Calculated properties

When Ti at the Lu position (Ti_Lu) in zircon-type LuVO4 (No. 141) (1/6 substitution) is calculated with HSE06 (remark: doubtful), the calculated widest gap near the Fermi level is 2.228 eV. Measurements on undoped LuVO4 (I41/amd) find a band gap of 3.87 eV (luminescence excitation spectra).

When Cd at the Li position (Cd_Li) in antifluorite Li2O (1/32 substitution) is calculated with HSE06, the calculated widest gap near the Fermi level is 4.012 eV, the calculated gap between filled and empty levels is 1.165 eV, the net spin moment of the cell is 1 μB and the largest spin moment on one atom is 0.129 μB. In the lab, undoped Li2O (Fm-3m) shows a band gap of 8.0 eV.

We ran DD-PBE0 on Bi at the As position (Bi_As) (site 2 of 2) in orpiment (As2S3) (1/16 substitution) and found that its calculated widest gap near the Fermi level is 2.575 eV and its calculated gap between filled and empty levels is 2.575 eV. Experiment gives undoped As2S3 (monoclinic, P21/c) a band gap of 2.5 eV.

When Hg substituting for Na (site 2 of 2) in Na2CaSnBr6 (R3) (1 in 6) is calculated with revTPSS, the calculated widest gap near the Fermi level is 2.070 eV and the calculated gap between filled and empty levels is 0.342 eV.

When Sb at the Mg position (Sb_Mg) in orthorhombic MgSiN2 (6.25% Sb doping) is calculated with optB86b-vdW (remark: doubtful), the calculated widest gap near the Fermi level is 1.093 eV. Measurements on undoped MgSiN2 (Pna21) find a band gap of 5.6 eV (X-ray emission and absorption).

We ran HSE06+D3(BJ) on rhombohedral InGa3Se3S (No. 160) and found that its calculated widest gap near the Fermi level is 1.688 eV and its calculated gap between filled and empty levels is 1.688 eV.

When monoclinic Ga2S3 (Cc) is calculated with DSH, the calculated widest gap near the Fermi level is 3.529 eV and the calculated gap between filled and empty levels is 3.529 eV. In the lab, it shows a band gap of 3.2 eV.

We ran M06-2X on monoclinic InBiO4 (No. 13) (remark: doubtful) and found that its calculated widest gap near the Fermi level is 4.317 eV.

We ran HSE06 on monoclinic Li3RuO4 (No. 13) and found that its calculated widest gap near the Fermi level is 2.757 eV, its calculated gap between filled and empty levels is 2.757 eV and its largest spin moment on one atom is 1.707 μB.

We ran revPBE0 on monoclinic K2Ag2ZrS4 (No. 5) and found that its calculated widest gap near the Fermi level is 3.805 eV and its calculated gap between filled and empty levels is 3.805 eV.

We ran RS-DDH on BaSrS2O8 (P-3m1) and found that its calculated widest gap near the Fermi level is 9.038 eV and its calculated gap between filled and empty levels is 9.038 eV.

When C at the N position (C_N) (site 3 of 4) in orthorhombic Sc3InN4 (No. 65) (1/16 substitution) is calculated with HSE06 (remark: doubtful: the run may have ended in a false, metastable or unconverged electronic or spin state), the calculated widest gap near the Fermi level is 0.845 eV, the net spin moment of the cell is 0.500 μB and the largest spin moment on one atom is 0.261 μB.

We ran r2SCAN on S at the O position (S_O) (4-fold site) in perovskite YTiO3 (No. 62) (1/24 substitution) and found that its calculated widest gap near the Fermi level is 2.528 eV and its calculated gap between filled and empty levels is 0.099 eV. Experimentally, undoped YTiO3 (Pnma) has a band gap of 1.0 eV (Mott gap, approximate).

We ran HSE06 on a neutral Ba interstitial (Ba_i) in cubic BaCuAs (No. 198) (simulation box of 24 atoms) and found that its calculated widest gap near the Fermi level is 0.761 eV and its calculated gap between filled and empty levels is 0.000 eV.

We ran HSE06 on Te at the Bi position (Te_Bi) in orthorhombic RbKAuBi (No. 40) (1/8 substitution) and found that its calculated widest gap near the Fermi level is 0.472 eV, its net spin moment of the cell is 1 μB and its largest spin moment on one atom is 0.090 μB.

When Ga15SeN16 (R3m) is calculated with HSE12s, the calculated widest gap near the Fermi level is 1.420 eV, the calculated gap between filled and empty levels is 1.420 eV and the largest spin moment on one atom is 0.486 μB.